First-principles data

- tetragonal CsMgH2F (P4/mmm): SOGGA bulk elastic modulus 45 GPa
- tetragonal Ba5Mg intermetallic (P4/mmm): r2SCAN meta-GGA logarithmic derivative of the magnetic moment with respect to volume 0.23, bulk modulus (K) 9.7 GPa
- monoclinic scandium molybdenum oxide (Sc2MoO6) (P2/c): r2SCAN meta-GGA bulk elastic modulus 184 GPa
- tetragonal scandium gold oxide (Sc4Au2O) (I4/mmm): r2SCAN meta-GGA logarithmic derivative of the magnetic moment with respect to volume 6.10, bulk modulus (K) 110 GPa
- tetragonal magnesium nickel oxide (MgNi2O4) (I41/amd): r2SCAN+U calculated VBM–CBM gap 0.24 eV
- SiS2 (P21/c): r2SCAN+rVV10 cell volume per atom 22.9 Å³ per atom [experimental value: SiS2 (I-42d): volume 21.34 Å³/atom (diffraction)]
- Tl2AcMnO6 (P1): r2SCAN meta-GGA Mn–O nearest-neighbor distance 1.90 Å, Tl–O nearest-neighbor distance 2.17 Å, Ac–O nearest-neighbor distance 2.42 Å
- rhombohedral Ag3SbTe3 (R3c): mTASK orientationally averaged effective hole mass (harmonic average) 0.512 m_0
- CsAgO(101) on a Ta3N5(001) substrate: r2SCAN+rVV10 interface separation energy 1.04 J/m^2, shortest film–substrate distance 1.97 Å, interfacial dipole -2.36 eV
- tetragonal strontium lead selenide (Sr3PbSe4) (P4/mmm), (001) in-plane biaxial strain of -1%: HSE06 hybrid DFT calculated VBM–CBM gap 1.70 eV
- Sn0.75Pb0.25O (P4/nmm), random-alloy phase: r2SCAN+rVV10 average Pb–O bond length 2.35 Å, average Sn–O bond length 2.21 Å
- monoclinic rubidium magnesium indium chloride (RbMg2In2Cl7) (C2/m): r2SCAN+rVV10 barycentre of the filled part of the Cl 3p band referenced to the valence band edge Ev -2.51 eV